- RbFeF3 [Cmmm]: hybrid DFT (HSE06) sizes of the largest moments within atomic spheres (Fe) 3.49 μB [expt.: RbFeF3 (perovskite, Pm-3m): ordered moment 4.3 μB (for Fe, neutron diffraction)]
- ordered Mg0.25Zn0.75O [Pmn21]: hybrid DFT (HSE06) calculated band gap 3.19 eV [expt.: Mg0.25Zn0.75O (alloy, P63mc): band gap 3.83 eV (film, optical absorption)]
- InN(0001)A covered by A15 W(111): r²SCAN+rVV10 (remark: this method failed a lab check: work of separation) work of separation 4.66 J/m²
- Hf5TiFe4Ni2 [I4/mmm]: DFT (LDA) density of states within about 0.4 eV of the Fermi level 0.799 states/eV per atom
- BaCa3Ni [Pm-3m]: DFT (r2SCAN) colour CIELAB (L*) 75, colour CIELAB (a*) 7, colour CIELAB (b*) -7, colour CIELAB (C*) 10
- Ti2Rh3Zn [P4/mmm]: DFT (r2SCAN) reflectance (450 nm) 52 %, reflectance (550 nm) 47 %, reflectance (633 nm) 46 %, reflectance (650 nm) 46 %
- Ti4VCo3 [Pmmm]: DFT (r2SCAN) field gradient Vzz (V) -3.30 ×10²¹ V/m², field gradient's asymmetry (V) 0.54, quadrupole coupling size (V) 4.15 MHz, highest NQR line (V) 0.863 MHz
- CsLiCd3O4 [Cm]: DFT (r2SCAN) net magnetic moment 0.00 μB per atom
- BaAu2 [P6/mmm]: PBEsol+SOC lowest optical phonon at the zone centre (negative if imaginary) 51.44 cm⁻¹
- Sc6FeRh5 [Immm]: DFT (r2SCAN) electrons per atom (filled shells, Sc 3d) 1.8, band centre from the Fermi level (filled shells, Sc 3d) -2.30 eV, electrons per atom (filled shells, Fe 3d) 7.0, band centre from the Fermi level (filled shells, Fe 3d) -1.06 eV, electrons per atom (filled shells, Rh 4d) 8.4, band centre from the Fermi level (filled shells, Rh 4d) -2.78 eV
- BiMg2InO6 [R3], holes: r²SCAN with spin–orbit coupling Seebeck coefficient at 300 K (doping 1e+18 per cm³) 786 μV/K, Seebeck coefficient at 300 K (doping 1e+19 per cm³) 588 μV/K, Seebeck coefficient at 300 K (doping 1e+20 per cm³) 390 μV/K, Seebeck coefficient at 300 K (doping 1e+21 per cm³) 195 μV/K
- Na6WP4 [P63mc], hole transport: r²SCAN with spin–orbit coupling (remark: The undoped crystal's own electrons and holes change the coefficient by 10 μV/K or more up to 10¹⁸ per cm³ at 900 K, and the second set's often at heavier doping and lower temperature too. Those values hang on the gap, and on giving electrons and holes the same relaxation time. r2SCAN usually makes a gap too narrow. HSE06 gives these bands a gap of 1.80 eV) Seebeck coefficient at 300 K (doping 1e+18 per cm³) 705 μV/K, Seebeck coefficient at 300 K (doping 1e+19 per cm³) 507 μV/K, Seebeck coefficient at 300 K (doping 1e+20 per cm³) 309 μV/K, Seebeck coefficient at 300 K (doping 1e+21 per cm³) 115 μV/K
- LaCoZn6 [P4/mmm]: hybrid DFT (HSE06) (remark: not the ground state) bulk modulus 67 GPa
- Zr3AlGe5 [Amm2]: DFT (r2SCAN) plasma frequency 2.92 eV, rms Fermi velocity 5.03 ×10⁵ m/s, resistivity times mean free path 31.9 ×10⁻¹⁶ Ω m², lowest plasma frequency 1.65 eV, highest plasma frequency 3.86 eV, resistivity times mean free path along best axis 19.6 ×10⁻¹⁶ Ω m²
- La6Mg5Ga(100) [Cmmm], La6Mg5Ga-terminated, with La6Mg5Ga beneath: DFT (r2SCAN) surface energy 0.83 J/m²
- LiBeP [R-3m]: PBEsol+D3(BJ) volume 12.7 Å³ per atom [expt.: LiBeP (P4/nmm): volume 13.15 Å³/atom (diffraction)]
- Ba3MoO6 [C2/m]: DFT (PBEsol) bulk modulus 99 GPa
- CoRh3 [Imm2]: DFT (r2SCAN) interband ε2 (3 eV) 18, interband ε2 (5 eV) 5.9
- YbRe2O8 [P-3m1]: hybrid DFT (HSE06) calculated band gap 1.07 eV
- LaBi2RuO8 [Cmmm]: DFT (r2SCAN) width of hyperbolic range 0.15 eV, mean interband ε2 from 800 to 2500 nm 6.8
- CaHfTeO6 [P-31c]: DFT (r2SCAN) quadrupole coupling size (O) 6.23 MHz, highest NQR line (O) 1.85 MHz
- Hf4Ni3Ir [Pmm2]: DFT (r2SCAN) calculated band gap 0.00 eV
- Na2TlAsBr6 [R3]: r²SCAN+rVV10 energy above hull 57 meV/atom, cohesive energy 2.71 eV/atom, density 4.32 g/cm³, formation energy with spin-orbit coupling -1.029 eV/atom
- Rb3CaZn2F9 [P-3m1]: DFT (r2SCAN) bulk over shear modulus 2.03, longitudinal sound speed 5.19 km/s, transverse sound speed 2.83 km/s, mean sound speed 3.15 km/s, Debye temperature 381 K, minimum lattice thermal conductivity 0.99 W/(m K)